Simulation summary

compound & space group & system & theory & volume [Å³ per atom] & lab value \\
\hline
CuLiO & I4/mmm & - & r2SCAN+U & 11 & volume 11.50 Å³/atom (diffraction) \\
K2Zn2STe2 & C2/m & - & PBEsol & 29 & - \\
Fr2AgBiBr5Cl & I4mm & - & r2SCAN & 36 & - \\
Mn$_{3}$Mo & Cmcm & - & MACE-MPA-0 (machine-learned potential) & 12 & - \\
Pd$_{6}$MnGe & P4/mmm & - & r2SCAN & 15 & - \\
Cs2UI6 & P-3m1 & - & PET-OMat-S (machine-learned potential) & 51 & - \\
Hg$_{3}$Cd$_{2}$Se$_{2}$S$_{3}$ & Cm & - & PET-OMat-S (machine-learned potential) & 28 & - \\
FeRuGa & Amm2 & - & MACE-MPA-0 (machine-learned potential) & 14 & - \\
GeSi2O2 & P2221 & - & r2SCAN & 17 & - \\
GaScLi$_{6}$N$_{4}$ & I2$_{1}$3 & - & r2SCAN & 10 & - \\
Zn$_{2}$Pb$_{4}$Se$_{3}$Te$_{3}$ & C2/m & at p = 1.5 GPa & r2SCAN & 28 & - \\
AlCdMgBiTe$_{2}$ & P3m1 & - & r2SCAN+rVV10 & 33 & - \\